Computed values

[DFT (PBEsol)] Li3SbSe4 in I-42m: volume = 24.7 Å³/atom
[DFT (r2SCAN)] Fe5Co3 in P4/mmm: magnetisation = 2.45 T, spin polarisation at Fermi level = -6 %
[DFT (r2SCAN)] Ba2CuSi2O7 in P-421m: net magnetic moment = 0.08 μB/atom
[r2SCAN50] HfZrSeO5 in Pm, -1.5% uniaxial strain along [010]: calculated band gap = 4.32 eV
[hybrid DFT (HSE06)] C19H16BrNO in P21: calculated band gap = 2.86 eV
[r2SCAN+SOC] La2Co2Rh3B4 in Fmmm: magnetic anisotropy constant = 0.013 MJ/m³, magnetic anisotropy energy = 0.0061 meV per magnetic atom
[DFT (r2SCAN)] Ac2RuO6H in P21/c, 99Ru Mössbauer effect: isomer shift against Ru metal (Ru) = 0.03 mm/s, quadrupole coupling (Ru) = -0.32 mm/s, field gradient Vzz (Ru) = -4.12 ×10²¹ V/m², field gradient's asymmetry (Ru) = 0.18
[DFT (r2SCAN)] Sc6SiBi2 in P-62m: states at the Fermi level = 0.77 per eV per atom
[DFT (r2SCAN)] Mo3Ag in Cmmm: transverse speed of sound in a polycrystal = 2.469 km/s, elastic Debye temperature = 328.3 K
[DFT (r2SCAN)] PdNiZnIn(110) slab in F-43m, film thickness 4.3 Å: density of states within about 0.2 eV of the Fermi level = 0.496 states/eV per atom
[hybrid DFT (HSE06)] Cs2ZnGeCl6 in Fm-3m: calculated least direct gap = 3.60 eV, calculated band gap with spin-orbit coupling = 2.73 eV
[r2SCAN with HSE06 band edges] LiBeP in P4/nmm, lithium-site ytterbium: transition level above valence band (+2/+1) = 0.07 eV, transition level below conduction band (+2/+1) = 1.70 eV, transition level above valence band (+1/0) = 1.75 eV, transition level below conduction band (+1/0) = 0.02 eV
[r2SCAN+rVV10] TlEuS2 in R-3m, dilute Mn solute (remark: it replaces Eu; with a chemical potential of -5.21 eV for the replaced atom): heat of solution from its element = -2.15 eV
[r2SCAN+rVV10 with HSE06 band edges] 1T-SnSe2 in P-3m1, Ni on Sn's site: zero phonon line (electron capture at charge +1) = 1.09 eV, relaxation energy (electron capture at charge +1) = 0.12 eV, emission peak if radiative (electron capture at charge +1) = 0.98 eV, emission width at 300 K (electron capture at charge +1) = 0.18 eV
[DFT (r2SCAN)] tetragonal yttrium pyrogermanate: bulk modulus = 147 GPa
[DFT (r2SCAN)] HfZr3N(211) slab in Pmn21: surface energy = 1.91 J/m2
[DFT (r2SCAN)] Mn5ON4 in Immm: states at the Fermi level per eV per atom of its element (Mn 3d) = 0.38, states at the Fermi level per eV per atom of its element (O 2p) = 0.16, states at the Fermi level per eV per atom of its element (N 2p) = 0.22
[DFT (r2SCAN)] Sr2RuIO6 in P-1: formation energy = -1.85 eV/atom
[DFT (r2SCAN)] Zn3GeF8 in Cm: energy above hull = 109 meV/atom, cohesive energy = 3.67 eV/atom, density = 3.82 g/cm³
[DFT (r2SCAN)] Mg2PdCu in P4/mmm: bulk modulus = 88 GPa
[vdW-DF-cx] scandium aluminate perovskite: lattice constant a = 5.233 Å, lattice constant b = 7.219 Å, lattice constant c = 4.930 Å; vs lab value: a = 5.231, b = 7.2, c = 4.936 Å (293 K, diffraction, on the paper's own axes)
[DFT (r2SCAN)] Ca2MnGaS5 in Cmc21, at 600 K: lattice thermal conductivity within one 100 nm grain (a) = 2.2 W/(m K), lattice thermal conductivity within one 100 nm grain (b) = 0.69 W/(m K), lattice thermal conductivity within one 100 nm grain (c) = 0.78 W/(m K)
[r2SCAN+rVV10] Ba2ZnS3 in Pnma: energy above hull = 0.0 meV/atom, cohesive energy = 4.54 eV/atom, density = 4.57 g/cm³; vs lab value: density = 4.5 g/cm³ (orthorhombic, experimental)
[hybrid DFT (HSE06)] interface of CoSi2(111) on Si(111), type B (remark: an idealized interface; the same calculation in r2SCAN failed its lab check): electron barrier = 0.71 eV, hole barrier = 0.45 eV